Within hybrid DFT (HSE06), CaSiN2 (Cmce) is found to have a theoretical least direct gap of 3.42 eV and a theoretical band gap with spin-orbit coupling of 3.42 eV. In experiments on CaSiN2 (Pbca), the optical gap is 4.5 eV (at an unstated temperature, by diffuse reflectance). In experiments on CaSiN2 (orthorhombic, Pbca), the optical gap is 4.16 eV (powder, diffuse reflection spectrum).